Calculated properties

SrGa2 (No. 191) was studied in r2SCAN, where its hull distance equals 0.0 meV/atom, its cohesion energy equals 3.09 eV per atom, its N(E_F) equals 0.38 per eV per atom, its unrenormalised electronic heat capacity coefficient equals 2.73 mJ/(mol K²) and its volumetric mass density equals 4.90 g cm⁻³.

In the lab, La3V2N6 (I4/mmm) shows a volume of 14.01 Å³/atom (diffraction). La3V2N6 (I4/mmm) was studied in r2SCAN, where its volume V at T = 300 K equals 13.98 Å3/atom, its ρ(300 K) equals 6.51 g cm⁻³, its static bulk modulus B_0 equals 163 GPa, its bulk modulus B at 0 K equals 159 GPa, its bulk modulus B at 300 K equals 155 GPa and its Cp at 300 K equals 224 J/(mol K).

BaRh2SiS6 (No. 5) was studied in PET-OMat, harmonic, on a structure that the potential relaxed and DFT didn't, where its edge ratio ν_high/ν_low of the lowest-lying vibrational band gap predicted by an ML potential (1 for a gapless spectrum) equals 1.1, its vibrational zero-point energy calculated with a machine learning force field equals 43.2 meV/atom and its harmonic lattice entropy at 298 K from ML force field phonons equals 283 J/(mol K).

Within r2SCAN, MnPt5 (Cmmm) is found to have a Cv (T = 50 K) of 57.0 J/(mol K), a Cv (T = 100 K) of 110.4 J/(mol K), a Cv (T = 200 K) of 138.0 J/(mol K), a Cv (T = 298 K) of 144.0 J/(mol K), a Cv (T = 600 K) of 148.2 J/(mol K) and a Cv (T = 1000 K) of 149.4 J/(mol K).

Mn2Pd8S (No. 71) was studied in r2SCAN, where its hull distance equals 49 meV/atom, its cohesion energy equals 4.15 eV per atom, its N(E_F) equals 0.36 per eV per atom, its unrenormalised electronic heat capacity coefficient equals 9.3 mJ/(mol K²) and its volumetric mass density equals 9.88 g cm⁻³.

Within r2SCAN, Ba2YZrO6 (No. 225) is found to have a hull distance of 92 meV/atom, a cohesion energy of 6.37 eV per atom, a N(E_F) of 0.50 per eV per atom, an unrenormalised electronic heat capacity coefficient of 11.9 mJ/(mol K²) and a volumetric mass density of 5.70 g cm⁻³.

Within r2SCAN, Ti5Ta2Rh (No. 42) is found to have a hull distance of 122 meV/atom, a cohesion energy of 5.73 eV per atom, a N(E_F) of 1.28 per eV per atom, an unrenormalised electronic heat capacity coefficient of 24.16 mJ/(mol K²), a volumetric mass density of 8.82 g cm⁻³ and a formation enthalpy with spin-orbit coupling of -0.136 eV per atom.

Within r2SCAN, MnCoGe (No. 129) is found to have a hull distance of 45 meV/atom, a cohesion energy of 4.14 eV per atom, a N(E_F) of 0.47 per eV per atom, an unrenormalised electronic heat capacity coefficient of 3.30 mJ/(mol K²) and a volumetric mass density of 7.53 g cm⁻³.

Within r2SCAN, SrRh4Sn6 (No. 121) is found to have a hull distance of 0.0 meV/atom, a cohesion energy of 4.51 eV per atom, a N(E_F) of 0.27 per eV per atom, an unrenormalised electronic heat capacity coefficient of 6.9 mJ/(mol K²), a volumetric mass density of 8.47 g cm⁻³ and a formation enthalpy with spin-orbit coupling of -0.591 eV per atom.

Ti6GeC3 (P21/m) was studied in r2SCAN, where its hull distance equals 108 meV/atom, its cohesion energy equals 6.26 eV per atom, its N(E_F) equals 0.58 per eV per atom, its unrenormalised electronic heat capacity coefficient equals 13.7 mJ/(mol K²) and its volumetric mass density equals 5.03 g cm⁻³.

La3YV4O16 (C222) was studied in r2SCAN, where its 50 K vibrational entropy equals 34 J/(mol K), its 100 K vibrational entropy equals 132 J/(mol K), its 200 K vibrational entropy equals 336 J/(mol K), its 298 K vibrational entropy equals 502 J/(mol K), its 600 K vibrational entropy equals 854 J/(mol K) and its 1000 K vibrational entropy equals 1142 J/(mol K).

Ta4CrRu3 (P4/mmm) was studied in r2SCAN, where its hull distance equals 47 meV/atom, its cohesion energy equals 7.09 eV per atom, its N(E_F) equals 0.73 per eV per atom, its unrenormalised electronic heat capacity coefficient equals 13.68 mJ/(mol K²), its volumetric mass density equals 14.51 g cm⁻³ and its formation enthalpy with spin-orbit coupling equals -0.323 eV per atom.

Within r2SCAN, Mn2CrGa (Fm-3m) is found to have a hull distance of 0.0 meV/atom, a cohesion energy of 3.35 eV per atom, a N(E_F) of 0.57 per eV per atom, an unrenormalised electronic heat capacity coefficient of 5.32 mJ/(mol K²) and a volumetric mass density of 6.64 g cm⁻³.

AuIn5Se8 (No. 216) was studied in r²SCAN+rVV10, where its 50 K vibrational entropy equals 108 J/(mol K), its 100 K vibrational entropy equals 252 J/(mol K), its 200 K vibrational entropy equals 458 J/(mol K), its 298 K vibrational entropy equals 589 J/(mol K), its 600 K vibrational entropy equals 829 J/(mol K) and its 1000 K vibrational entropy equals 1007 J/(mol K).

TlBiS2 (No. 166) was studied in r²SCAN+rVV10, where its 50 K vibrational entropy equals 40.0 J/(mol K), its 100 K vibrational entropy equals 84.0 J/(mol K), its 200 K vibrational entropy equals 143.2 J/(mol K), its 298 K vibrational entropy equals 180.8 J/(mol K), its 600 K vibrational entropy equals 249.6 J/(mol K) and its 1000 K vibrational entropy equals 300.0 J/(mol K).

Within r2SCAN, Ti9Cr4Co (No. 194) is found to have a hull distance of 68 meV/atom, a cohesion energy of 4.34 eV per atom, a N(E_F) of 0.94 per eV per atom, an unrenormalised electronic heat capacity coefficient of 30.9 mJ/(mol K²) and a volumetric mass density of 5.28 g cm⁻³.

Ba6ZnRu2O12 (C2/m) was studied in r2SCAN, where its Cv (T = 50 K) equals 105 J/(mol K), its Cv (T = 100 K) equals 235 J/(mol K), its Cv (T = 200 K) equals 380 J/(mol K), its Cv (T = 298 K) equals 443 J/(mol K), its Cv (T = 600 K) equals 500 J/(mol K) and its Cv (T = 1000 K) equals 514 J/(mol K).

Within r2SCAN, CaZn12 (I4/mmm) is found to have a hull distance of 46 meV/atom, a cohesion energy of 1.67 eV per atom, a N(E_F) of 0.23 per eV per atom, an unrenormalised electronic heat capacity coefficient of 7.2 mJ/(mol K²) and a volumetric mass density of 6.86 g cm⁻³.

La6As3P2S (No. 12) was studied in r²SCAN+rVV10, where its hull distance equals 7 meV/atom, its cohesion energy equals 5.69 eV per atom, its N(E_F) equals 0.20 per eV per atom, its unrenormalised electronic heat capacity coefficient equals 5.6 mJ/(mol K²) and its volumetric mass density equals 5.67 g cm⁻³.

Within r2SCAN, ordered Y2Mg0.5Zn0.5Al (No. 166) is found to have a hull distance of 0.0 meV/atom, a cohesion energy of 3.74 eV per atom, a N(E_F) of 0.57 per eV per atom, an unrenormalised electronic heat capacity coefficient of 5.32 mJ/(mol K²) and a volumetric mass density of 4.31 g cm⁻³.

Within r²SCAN, harmonic, Hf2N (P42/mnm) is found to have a r2SCAN ratio of the top to the bottom of the first phonon gap (1 if gapless) of 2.1, a DFT-r2SCAN zero point energy of 48.2 meV/atom and a r2SCAN vibrational entropy at 298 K of 82.5 J/(mol K).

Within r2SCAN, TiFe6Sn6 (No. 191) is found to have a hull distance of 76 meV/atom, a cohesion energy of 4.00 eV per atom, a N(E_F) of 0.20 per eV per atom, an unrenormalised electronic heat capacity coefficient of 6.0 mJ/(mol K²), a volumetric mass density of 8.31 g cm⁻³ and a formation enthalpy with spin-orbit coupling of 0.019 eV per atom.

Within r2SCAN, LuYO2(O2) (No. 8) is found to have a Cv (T = 50 K) of 15.6 J/(mol K), a Cv (T = 100 K) of 46.2 J/(mol K), a Cv (T = 200 K) of 94.2 J/(mol K), a Cv (T = 298 K) of 117.0 J/(mol K), a Cv (T = 600 K) of 139.8 J/(mol K) and a Cv (T = 1000 K) of 145.8 J/(mol K).

Within r2SCAN, Ti5NbIr6 (No. 71) is found to have a hull distance of 0.0 meV/atom, a cohesion energy of 6.97 eV per atom, a N(E_F) of 0.49 per eV per atom, an unrenormalised electronic heat capacity coefficient of 13.9 mJ/(mol K²), a volumetric mass density of 13.72 g cm⁻³ and a formation enthalpy with spin-orbit coupling of -0.917 eV per atom.